Simulation summary

Crystal & Space group & System & Theory & Calculated E$_{g}$ [eV] & expt. \\
\hline
wurtzite InP & - & - & B3PW91 & 1.79 & InP (P63mc): band gap = 1.42 eV (nanostructure, 300 K, photoluminescence) \\
SnY$_{3}$C & Pm$\bar{3}$m, #221 & - & r²SCAN+rVV10 & 0.00 & - \\
2H-AlN & - & at 6 gigapascals & PBE & 4.25 & AlN (2H, P63mc) at ambient pressure: band gap = 6.2 eV (direct) \\
AgLuSe$_{2}$ & P2$_{1}$2$_{1}$2$_{1}$, #19 & [100] axis strained uniaxially by +1.2% & PBEsol & 1.00 & - \\